First-principles data

compound & symmetry & system & measured & method & remark & result \\
\hline
InGaAs2 & No. 26 & - & In0.5Ga0.5As (alloy, F-43m): thermal conductivity = 0.05 W/(cm K), or 5 W/(m K) (polycrystal, lattice part, minimum of the alloy series) & PET-MAD-S 1.6 (machine-learned potential) & - & isotropic average of the lattice thermal conductivity tensor at 300 K 17.19 W/(m K); mean κ_lat of the monoisotopic crystal at T = 300 K 17.27 W/(m K) \\
Al2BPAs2 & No. 156 & at 9 GPa & - & PET-MAD-S 1.6 (machine-learned potential) & - & isotropic average of the lattice thermal conductivity tensor at 300 K 32.76 W/(m K); κ_lat ⊥ c at 300 K 35.53 W/(m K); phonon thermal conductivity along the c-axis at 300 K 27.23 W/(m K); mean κ_lat of the monoisotopic crystal at T = 300 K 32.87 W/(m K) \\
InGaPAs & No. 25 & - & - & PET-MAD-S 1.6 (machine-learned potential) & - & isotropic average of the lattice thermal conductivity tensor at 300 K 26.41 W/(m K); mean κ_lat of the monoisotopic crystal at T = 300 K 26.64 W/(m K) \\
Cd3HgSe4 & R3m & - & - & PET-MAD-S 1.6 (machine-learned potential) & - & isotropic average of the lattice thermal conductivity tensor at 300 K 1.181 W/(m K); κ_lat ⊥ c at 300 K 1.412 W/(m K); phonon thermal conductivity along the c-axis at 300 K 0.719 W/(m K); mean κ_lat of the monoisotopic crystal at T = 300 K 1.191 W/(m K) \\
In2BiSb & No. 115 & - & - & PET-OMat-S (machine-learned potential) & - & isotropic average of the lattice thermal conductivity tensor at 300 K 3.888 W/(m K); κ_lat ⊥ c at 300 K 3.971 W/(m K); phonon thermal conductivity along the c-axis at 300 K 3.719 W/(m K); mean κ_lat of the monoisotopic crystal at T = 300 K 3.891 W/(m K) \\
rhombohedral BaTiO3 & R3m & - & BaTiO3 (P4mm): thermal conductivity = 6.2 W/(m K) (300 K), thermal conductivity = 5.5 W/(m K) (in the basal plane, 300 K, steady state), thermal conductivity = 4 W/(m K) (along c, 300 K, steady state) & PET-OMat-S+D3(BJ) (machine-learned potential) & - & isotropic average of the lattice thermal conductivity tensor at 300 K 7.142 W/(m K); κ_lat ⊥ c at 300 K 7.566 W/(m K); phonon thermal conductivity along the c-axis at 300 K 6.294 W/(m K); mean κ_lat of the monoisotopic crystal at T = 300 K 7.171 W/(m K) \\
InAlN2 & R-3m & - & - & PET-OMat-S (machine-learned potential) & - & isotropic average of the lattice thermal conductivity tensor at 300 K 8.502 W/(m K); κ_lat ⊥ c at 300 K 8.337 W/(m K); phonon thermal conductivity along the c-axis at 300 K 8.833 W/(m K); mean κ_lat of the monoisotopic crystal at T = 300 K 8.508 W/(m K) \\
beryllia (BeO) & No. 136 & at 5 GPa & BeO (P63mc) at ambient pressure: thermal conductivity = 250 W/(m K) (substrate), thermal conductivity = 240 W/(m K) (99.5% pure ceramic); BeO (bromellite, P63mc) at ambient pressure: thermal conductivity = 370 W/(m K) (in the basal plane) & PET-OMat-S (machine-learned potential) & - & isotropic average of the lattice thermal conductivity tensor at 300 K 217.2 W/(m K); κ_lat ⊥ c at 300 K 170.9 W/(m K); phonon thermal conductivity along the c-axis at 300 K 309.9 W/(m K); mean κ_lat of the monoisotopic crystal at T = 300 K 219.3 W/(m K) \\
PbGe3Si8 & No. 156 & - & - & r2SCAN & doubtful; metallic, and in good metals electrons carry most of the heat; the lattice part leaves out scattering by electrons, so may be too high & isotropic average of the lattice thermal conductivity tensor at 300 K 27.29 W/(m K); κ_lat ⊥ c at 300 K 37.11 W/(m K); phonon thermal conductivity along the c-axis at 300 K 7.642 W/(m K) \\
Mg3ZnO4 & No. 187 & - & - & r2SCAN & - & isotropic average of the lattice thermal conductivity tensor at 300 K 31.15 W/(m K); κ_lat ⊥ c at 300 K 27.21 W/(m K); phonon thermal conductivity along the c-axis at 300 K 39.02 W/(m K); mean κ_lat of the monoisotopic crystal at T = 300 K 32.45 W/(m K) \\
indium(III) antimonide-I & - & at 3 GPa & InSb (zincblende, F-43m) at ambient pressure: thermal conductivity = 18 W/(m K) (298 K) & PET-OMAD-S+D3(BJ) (machine-learned potential) & - & isotropic average of the lattice thermal conductivity tensor at 300 K 8.620 W/(m K); mean κ_lat of the monoisotopic crystal at T = 300 K 8.661 W/(m K) \\